compound & space group & system & experimental value & method & computed smallest direct gap [eV] \\
\hline
C$_{2}$GeSi & R3m, #160 & (0001) in-plane biaxial strain of +3%, no out-of-plane cell relaxation & - & PBE0@PBE & 3.360 \\
Bi$_{2}$Te$_{3}$ & R-3m, #166 & ultrathin sheet, 2L & bulk Bi2Te3 (R-3m): smallest direct gap = 0.18 eV & rev-vdW-DF2 & 0.570 \\
MgZnO2 & I41/amd & - & MgZnO2 (alloy, P63mc): band gap = 4.5 eV (film) & DFT-PBEsol & 3.153 \\
γ-CuI & F-43m & - & band gap = 2.95 eV (sphalerite, 298 K, direct) & hybrid DFT (HSE06) & 2.688 \\
PbF2 & Fm-3m & at 15 GPa & PbF2 (cubic, Fm-3m) at ambient pressure: band gap = 5.0 eV & PBE0@PBE & 6.388 \\
GeN$_{4}$Si$_{2}$ & Cc, #9 & uniaxial strain ε = -3% along [001] & - & GFN1-xTB (tight binding) & 3.613 \\
Hg$_{5}$S$_{3}$Se$_{2}$ & I-4m2, #119 & using the Cd$_{5}$S$_{3}$Se$_{2}$ cell parameters & - & hybrid DFT (HSE06) & 0.190 \\
wurtzite BP & - & uniaxial strain ε = +2% along [0001] & BP (F-43m): smallest direct gap = 4.25 eV (film, photo- and electroreflectance) & GW (G0W0 from PBE) & 3.650 \\